At the GAM level, MnCu4Al5 (P4/mmm) (-1.5% biaxial strain in the (100) plane) shows a degree of spin polarisation around EF of -16.34 % and a highest spin magnetic moment among all atomic sites of 2.531 μ_B. According to HSE06, the oxygen self-interstitial in MgCa₂O₃ (P3̄m1) has a (+/0) charge transition level above the VBM of 0.66 eV, a (+/0) charge transition level below the CBM of 5.08 eV, a (0/2−) charge transition level above the VBM of 3.61 eV and a (0/2−) charge transition level below the CBM of 2.12 eV. At the r2SCAN level, Fe0.6Co0.2Zr0.06B0.14 amorphous alloy (remark: a learned potential made the glass) shows a harmonic cV at 100 K of 0.232 J/(g K), a harmonic cV at 150 K of 0.321 J/(g K), a harmonic cV at 200 K of 0.372 J/(g K), a harmonic cV at 250 K of 0.403 J/(g K), a harmonic cV at 300 K of 0.422 J/(g K) and a harmonic cV at 400 K of 0.444 J/(g K). According to r²SCAN+rVV10, C12H12N2O8S (P-1) has an atomic volume of 9.3 A^3/atom. According to r2SCAN, Ta5Ge3B (P63/mcm) has a mean Ta Bader volume of 14.3 Å³, a mean Ge Bader volume of 17.8 Å³ and a mean B Bader volume of 11.3 Å³. At the r²SCAN+rVV10 level, orthorhombic Cs₂P₃(001)/tetragonal SnO₂(100) shows a separation work of 0.545 J/m2, a shortest interatomic distance across the interface of 2.92 Å and an interfacial dipole of -4.55 eV. According to r2SCAN, Co₂FeTi₃ (P4/mmm) has a site-resolved magnetic moment (Fe) of 1.48 μ_B and a site-resolved magnetic moment (Co) of 1.38 μ_B. According to r2SCAN, Pd₃Co₂ (R3̄m) has an E_form of 0.05 eV per atom. According to r2SCAN, Ti₂Li₃NaO₆ (C2/m) has an E_form of -2.80 eV per atom. According to r2SCAN, Sn₃Ni₂Ca₂ (C2/m) has a real part of the dielectric constant at a wavelength of 633 nm of 0.23 and an ε2 at 633 nm of 18. According to r2SCAN, Al₂ZnTi₃ (Cmmm) has a Ti 3d partial density of states at the Fermi level per eV per Ti atom of 0.49, a Zn 3d partial density of states at the Fermi level per eV per Zn atom of 0.014 and an Al 3p partial density of states at the Fermi level per eV per Al atom of 0.13. According to r²SCAN+rVV10, BiTeCl (bismuth telluride chloride) (P6₃mc) has a hull distance of 0.0 meV per atom, an atomization energy per atom of 2.84 eV per atom, a density of 6.23 g/cm³ and a spin-orbit-corrected formation energy per atom of -0.641 eV per atom. As measured, it has a formation enthalpy of -165 kJ/mol (at 298 K, from vapour pressures). At the r²SCAN+rVV10 with HSE06 band edges level, In(101) on Sr-ended SrHfO3(101) (orthorhombic perovskite structure) shows an n-SBH of 2.26 eV. According to r²SCAN+rVV10, glassy Ta–Zr–La–O (15.9 at.% Ta, 9.5 at.% Zr, 6.3 at.% La and 68.3 at.% O) (remark: a learned potential made the glass) has an average Born dynamical charge of lanthanum of 4.37 e, an average Born dynamical charge of oxygen of -2.52 e, an average Born dynamical charge of tantalum of 5.94 e and an average Born dynamical charge of zirconium of 5.32 e. According to r2SCAN, Tm4Ni2C5 (Pmm2) has an atomic volume of 13.4 A^3/atom. At the r2SCAN level, NiTi2S4 (Fd-3m) shows a localized surface plasmon resonance quality factor −ε1/ε2 at 633 nm of 0.41, an αs (opaque sample) of 51 %, a daylight transmission at 10 nm thickness of 47 % and a ⟨ε2^inter⟩ (800–2500 nm) of 32. According to r2SCAN, Pt₂La₅Ge₅ (C2/m) has an absorptive part of the interband relative permittivity at 3 eV of 13 and an absorptive part of the interband relative permittivity at 5 eV of 8.3. At the r²SCAN+rVV10 level, NbFeTe₃ (P2₁/m) shows a single-crystal elastic constant C11 of 37.1 GPa, a single-crystal elastic constant C12 of 10.2 GPa, a single-crystal elastic constant C13 of 14.9 GPa, a single-crystal elastic constant C22 of 79.1 GPa, a single-crystal elastic constant C23 of 15.8 GPa and a single-crystal elastic constant C33 of 79.4 GPa. According to r²SCAN+rVV10 shifted to the HSE06 gap, C₁₁H₁₆BNO₄ (P2₁) has a refractive index extrapolated to infinite wavelength of 1.66, a high-frequency relative permittivity of 2.75, a 589 nm refractive index of 1.69, a static electronic birefringence of 0.133, an optical birefringence at 589 nm of 0.147 and an Abbe number (νd) of 33. At the r2SCAN level, PtClBr₃ (Cc) shows a hole conductivity effective mass (directional harmonic mean) of 1.755 mₑ. At the r²SCAN+rVV10 level, Np₃AgTl₂S₈ (Cm) shows a VB1–VB2 splitting in the spin channel of the VBM of 0.03 eV. According to DD-RSH-CAM, chlorine substituting for sulfur in DyCsS₄ (P4/nbm) (remark: further charges may be stable; 4f levels left out) has a (+/−) charge transition level above the VBM of 0.90 eV and a (+/−) charge transition level below the CBM of 1.63 eV. According to PBEsol+DMFT, AuCoY₂C (Cmmm) has a largest paramagnetic-state d-shell local moment at long times of 0.184 μ_B, a largest instantaneous d-electron local moment of 1.487 μ_B and a mass enhancement factor of 1.202. At the r²SCAN and r²SCAN+rVV10 level, ZnGaAlTe4 (I-4) (remark: signs depend on the cell's orientation) shows an electronic contribution to the Pockels coefficient r63 of -3.99 pm/V, an electronic contribution to the Pockels coefficient r41 of -3.93 pm/V, an electronic contribution to the Pockels coefficient r51 of 0.49 pm/V and an electronic contribution to the Pockels coefficient r13 of 0.50 pm/V. According to r²SCAN+D3, glassy SbSe (atomic ratio Sb:Se = 17:83) (remark: a learned potential made the glass) has an energy of formation of -0.00188 eV per atom. At the r²SCAN+rVV10 level, Pm-3m TiTc(100) on F-43m CdTe(100) shows a shortest interatomic distance across the interface of 2.64 Å and an interfacial dipole of 0.00 eV. According to HSE06, In₃Co₂Ni (P4/mmm) (remark: doubtful) has a min. optical phonon freq. at Γ (imag. as negative) of 65.55 1/cm. According to HSE06, Mg₂SrTe₃ (P3̄m1) has a threshold energy for strong absorption (10 per micrometer) of 3.189 eV, an optical reflectivity at a wavelength of 589 nm of 23.48 %, a 589 nm refractive index of 2.880, a 589 nm extinction coefficient of 0.000, a 193 nm refractive index of 1.702 and a 193 nm extinction coefficient of 2.460. According to HSE06, the In₂GeSe (110) surface (I4̄2d) (In-terminated, with GeSe beneath, from the bulk band edges) has a surface EA of 4.65 eV. At the r²SCAN+rVV10 level, C₁₅H₁₃MnN₂O₄ (P1̄) shows an atomic volume of 9.9 A^3/atom. At the r²SCAN+rVV10 shifted to the HSE06 gap level, KYZnBr6 (P-31c) shows a direct absorption edge (α = 1 μm⁻¹) of 4.80 eV, a calculated onset–gap separation (E_onset − E_gap) of 0.03 eV, a direct absorption edge (α = 10 μm⁻¹) of 5.08 eV, a direct absorption coefficient at 589 nm of 0.00 per μm and an ideal solar conversion efficiency of a 0.5 micron thick PV cell without phonon-assisted absorption of 0.0 %. According to HSE06, pyrite-type silicon dioxide has a calculated energy gap of 6.65 eV. In the lab, SiO2 (phase not stated) shows a band gap of 9.0 eV (indirect).